1. O15SrV10 (Cmce, no. 64), [010] axis strained by +3%, remaining dimensions unchanged: r2SCAN maximum site-projected spin moment 1.743 Bohr magnetons, energy relative to the unstrained structure 32.10 meV/atom
2. Mo2NbS8Ti (Imm2, no. 44), neutral Mo vacancy (VMo), 24-site supercell: GAM maximum site-projected spin moment 0.433 Bohr magnetons
3. AgF6Ti (P-1, no. 2), +1.5% equibiaxial strain in (001), other strain components zero: r2SCAN maximum site-projected spin moment 0.649 Bohr magnetons
4. Cd2FeSeTe2 (C2/m, no. 12), constrained to the FeGe2SeTe2 lattice: HSE06 (remark: doubtful: the cell's symmetry or starting geometry may have kept it from a lower structure) maximum site-projected spin moment 3.424 Bohr magnetons
5. ClSTb (P4/nmm, no. 129): PBEsol+U maximum site-projected spin moment 5.878 Bohr magnetons
6. VPt3S4Se4, sheet: PBEsol (remark: doubtful: the moment doesn't fit the electron count, so bands are partly filled on this k-mesh) maximum site-projected spin moment 0.942 Bohr magnetons
7. TiReSeTe3 (P3m1): r2SCAN (remark: doubtful) maximum site-projected spin moment 0.443 Bohr magnetons
8. Co2P2O7 (P21/c): MGGAC maximum site-projected spin moment 2.788 Bohr magnetons
9. Br3NiRb (10-10) (P63/mmc, no. 194), film thickness 6.3 Å: HSE06 (remark: not the ground state) maximum site-projected spin moment 1.649 Bohr magnetons
10. CrSiTe3 (R-3, no. 148), [1-100] axis strained by +2.4%, remaining dimensions unchanged: r²SCAN+D3(BJ) maximum site-projected spin moment 3.342 Bohr magnetons, energy relative to the unstrained structure 4.932 meV/atom, uniaxial stress (tension positive) 2.325 GPa; vs lab value: unstrained CrSiTe3 (layered rhombohedral, R-3): ordered moment 2.86 μB (single crystal, for Cr, 2 K, dc magnetization)
11. Ag2GeMnS4 (I-4, no. 82): HISS maximum site-projected spin moment 4.515 Bohr magnetons
12. Ba2CuNiO4 (C2/m, no. 12), -3% isotropic strain within the (001) plane: PBEsol+SOC maximum site-projected spin moment 0.462 Bohr magnetons, maximum absolute site-resolved orbital moment m_orb 0.017 Bohr magnetons
13. S2Se2SnV (P-3m1, no. 164), -2% isotropic strain within the (0001) plane: HSEsol maximum site-projected spin moment 1.399 Bohr magnetons
14. FeV2InN (P4/mmm), spins 120° spiral: PBEsol maximum site-projected spin moment 1.264 Bohr magnetons, relative energy ΔE (FM start = 0) 107.6 meV per Fe atom, DOS within ~0.4 eV of EF 1.107 states/eV per atom
15. AmI2 (001) (P21/c, no. 14), film thickness 11.4 Å: HISS maximum site-projected spin moment 6.746 Bohr magnetons
16. NaMnBi (P4/nmm): r2SCAN maximum site-projected spin moment 4.376 Bohr magnetons; vs lab value: ordered moment 4.58 μB (PbFCl type, for Mn, extrapolated to 0 K)